Q: What does PET-OMat-S (machine-learned potential) give for AlB2-type MgB2 in P6/mmm (at 10 GPa)?
A: The cell volume per atom is 9.1 Å^3/atom.
In the lab, MgB2 (P6/mmm) at ambient pressure shows a volume of 9.68 Å³/atom (diffraction).

Task: estimate the r2SCAN+rVV10 result for PbSn4SiO4(PO4)2 in Cc, monoclinic.
Answer: cell volume per atom 16.1 Å^3/atom

Q: What does PBEsol give for Rh2InGe (rhodium indium germanide) in Pmmn, orthorhombic?
A: The cell volume per atom is 16.9 Å^3/atom.

Task: estimate the r2SCAN+rVV10 result for CsCuIn2S4 in P-4m2.
Answer: cell volume per atom 24.9 Å^3/atom

Q: What does PBEsol give for MgGeN2 in R3m?
A: The cell volume per atom is 12.0 Å^3/atom.

Q: What does PET-OMat-S (machine-learned potential) give for WTiCN in R3m?
A: The cell volume per atom is 10.2 Å^3/atom.

Q: What does PBE give for Tl3AlF6 (thallium aluminum fluoride) in P-3m1, trigonal?
A: The cell volume per atom is 19.9 Å^3/atom.

Q: What does PBEsol give for CaReO3 (calcium rhenium oxide) in Pnma, orthorhombic?
A: The cell volume per atom is 11.4 Å^3/atom.